Values from experiment

## LaFe3B4O12 (R32, hexagonal axes, 60 atoms per cell, diffraction)
Measured results
cell volume: 605.3 Å³, or 10.09 Å³ per atom

## Ti3Ni4 (R-3, hexagonal axes, 42 atoms per cell, 293 K, diffraction)
Measured results
cell volume: 547.2 Å³, or 13.03 Å³ per atom